When ZnMoTeO₆ in P2₁2₁2 is calculated with HSE, the computed band gap is 4.21 eV. We ran HSE on Rb₂Cu₂Si₈O₁₉ in P2₁/m and found that its computed band gap is 4.70 eV. When plutonium monosilicide in Pnma is calculated with r²SCAN, the computed band gap is 0.00 eV. When LiBeAs in P4/nmm (under biaxial strain of +3% in the (100) plane) is calculated with HSE06@PBE, the computed band gap is 1.46 eV. We ran LDA on barium hexafluorostannate in R3̄m (+2% uniaxial strain parallel to [112̄0]) and found that its computed band gap is 4.97 eV. We ran HSE on gamma-triphosphorus pentanitride in Imm2 and found that its computed band gap is 4.13 eV. In the lab, P3N5 (amorphous) shows an optical gap of 5.1 eV (film, approximate value). When ordered Hf₀.₅Zr₀.₅ in P6̄m2 is calculated with r²SCAN, the computed band gap is 0.00 eV. We ran HSE on Pb₃MgS₂Se₂ in R3m and found that its computed band gap is 0.69 eV. When a (0001)-oriented Sr₄Pt₂Au surface in R3̄m (film 8.5 angstroms in thickness) is calculated with HSE, the computed band gap is 0.00 eV. We ran B1WC on hexagonal germanium oxide and found that its computed band gap is 5.27 eV. In experiments on it, the band gap is 6.6 eV (hexagonal, quartz type). We ran r²SCAN+rVV10 on InGaAl₂O₆ in C2/c and found that its computed band gap is 2.49 eV. We ran GW (G₀W₀@r²SCAN) on GaAlO₃ in R32 and found that its computed band gap is 7.06 eV. Experimentally, GaAlO3 (alloy, R-3c) has a band gap of 6.45 eV (film, XPS energy-loss onset). We ran r²SCAN on cesium tetrabromogallate in Pnma and found that its computed band gap is 4.03 eV. When Sn₆SSeTe₄ in Cm (in the Pb₆SSeTe₄ lattice) is calculated with HSE, the computed band gap is 0.46 eV. When Li6InSn in P-6m2 (on the lattice of Mg6InSn) is calculated with optB88-vdW, the computed band gap is 0.00 eV. We ran HSEsol on a (110)-oriented RhAsP surface in P2₁/c (film 8.0 angstroms in thickness) and found that its computed band gap is 0.00 eV.